1. C4H3N3 [Pc, No. 7]: r2SCAN+rVV10 average QTAIM charge of C 0.76 e, average QTAIM charge of H 0.28 e, average QTAIM charge of N -1.29 e
2. Hf5Ag3 [P4/mmm, No. 123]: PET-OMat-S (machine-learned potential) frequency of the lowest Γ-point optical mode (negative values denote imaginary frequencies) 41.25 cm-1
3. Sr2Pd3O8 [C2/m, No. 12]: r²SCAN εs 11
4. Tl2NiPd3Se6 [P-3m1, No. 164]: r²SCAN energy above the hull (EAH) 0.0 meV/atom, cohesive energy 3.48 eV atom⁻¹, crystallographic density Dx 7.65 g/cc, E_form (SOC) -0.436 eV atom⁻¹
5. Sn4BN3 [Pm-3m]: r2SCAN+SOC E_f 0.6 eV atom⁻¹
6. Cs3PdCl6 [P21/c]: r2SCAN+rVV10 average QTAIM charge of Cs 0.87 e, average QTAIM charge of Pd 0.98 e, average QTAIM charge of Cl -0.60 e
7. MgTaPt6 [P4/mmm, No. 123]: r²SCAN EFG Vzz (Mg) 0.31 ×10²¹ V/m², quadrupole asymmetry parameter for magnesium 0.00, modulus of the magnesium nuclear quadrupole coupling e²Qq/h 1.50 MHz, position of the highest-frequency peak in the magnesium NQR spectrum 0.451 MHz, quadrupole asymmetry parameter for tantalum 0.00
8. AlNb3O6 [R-3]: r²SCAN crystallographic density Dx 5.31 g/cc, E_compound − E_competing phases 54 meV/atom, cohesive energy 6.71 eV atom⁻¹, D(EF) 0.09 per eV per atom
9. ZnCN2 [I-42d, No. 122]: r²SCAN εs 7
10. CdZnSeS [P3m1, No. 156], p-type carriers: r2SCAN + spin-orbit coupling (remark: The undoped crystal's own electrons and holes change the coefficient by 10 μV/K or more up to 10¹⁸ per cm³ at 900 K, and the second set's often at heavier doping and lower temperature too. Those values hang on the gap, and on giving electrons and holes the same relaxation time. r2SCAN usually makes a gap too narrow. HSE06 gives these bands a gap of 1.53 eV) thermoelectric power (TEP) at 600 K with doping of 1e+18 per cubic centimetre 575 uV/K, thermoelectric power (TEP) at 600 K with doping of 1e+19 per cubic centimetre 380 uV/K, thermoelectric power (TEP) at 600 K with doping of 1e+20 per cubic centimetre 205 uV/K, thermoelectric power (TEP) at 600 K with doping of 1e+21 per cubic centimetre 92 uV/K
11. Rb2Te2 [Pbam, No. 55]: r2SCAN+rVV10 crystallographic density Dx 4.58 g/cc, E_compound − E_competing phases -26 meV/atom, cohesive energy 2.70 eV atom⁻¹
12. Fd-3m TiW(110) [bcc (110)] on F-43m BP(110): r2SCAN+rVV10 (remark: this method failed a lab check: work of separation) work of separation 4.55 J m⁻²
13. Ta3Mo [Pmma, No. 51]: r²SCAN reflectance at a wavelength of 450 nm 49 %, reflectance at a wavelength of 550 nm 49 %, reflectance at a wavelength of 633 nm 53 %, reflectance at a wavelength of 650 nm 55 %
14. Cu4O3 [I41/amd]: PBEsol (remark: doubtful: two programs disagree under PBEsol) E_f -0.5 eV atom⁻¹
15. BaCrF5 [P212121, No. 19], temp. 300 K: r2SCAN+U 100 × F_cubic/F_harmonic at classical thermal displacements 19, 100 × τ_4ph⁻¹/τ_total⁻¹ for heat-carrying modes 11, percentage contribution of tunneling to thermal conductivity 25
16. RbScO2 [R-3m], electrons: r2SCAN + spin-orbit coupling thermoelectric power (TEP) at room temperature with doping of 1e+18 per cubic centimetre -542 uV/K, thermoelectric power (TEP) at room temperature with doping of 1e+19 per cubic centimetre -346 uV/K, thermoelectric power (TEP) at room temperature with doping of 1e+20 per cubic centimetre -162 uV/K, thermoelectric power (TEP) at room temperature with doping of 1e+21 per cubic centimetre -44 uV/K
17. C34H20F4O2 [P-1]: r2SCAN+rVV10 elastic stiffness constant C44 7.2 GPa, elastic stiffness constant C55 13.2 GPa, elastic stiffness constant C66 10.5 GPa, elastic stiffness constant C14 0.1 GPa, elastic stiffness constant C15 -5.9 GPa, elastic stiffness constant C16 5.5 GPa
18. SrLaO2At [P21/m]: r2SCAN + spin-orbit coupling spin splitting of the valence band 0.00 meV, valence-band linear Rashba/Dresselhaus spin-splitting coefficient 0.00 eV Å, conduction-electron spin splitting 0.00 meV, linear spin-splitting coefficient of the conduction band 0.00 eV Å
19. NdCdPO [P4/nmm, No. 129]: HSE06 (remark: 4f levels left out) calculated minimum direct energy gap 2.02 eV
20. GaAl2P2Sb [Imm2, No. 44]: HSE06 calculated E_gap 1.5 eV
21. beta-Ga2O3 [C2/m, No. 12], Ca incorporated on the Ga sublattice adjacent to N incorporated on the O sublattice (CaGa–NO): PBE0 (remark: Ca_Ga–N_O(+1) has rearranged away from the named sites; the host may rearrange around Ca_Ga–N_O(+1)) metastable (+1/0) charge transition level above the VBM 2.67 eV
22. Be2Zn3Te5 [R3m, No. 160]: r²SCAN V/N 26 A^3/atom
23. Sc6WO12 [R-3, No. 148], [1-100] axis strained uniaxially by +1%: MACE-MPA-0 (machine-learned potential) V/N 12 A^3/atom; vs experiment: unstrained Sc6WO12 (R-3): volume = 11.64 Å³/atom (diffraction)
24. orthorhombic BaSi2 [Pnma, No. 62], temp. 300 K: r²SCAN cutoff frequency for 50% of the phonon heat transport 31 cm-1, cutoff frequency for 90% of the phonon heat transport 77 cm-1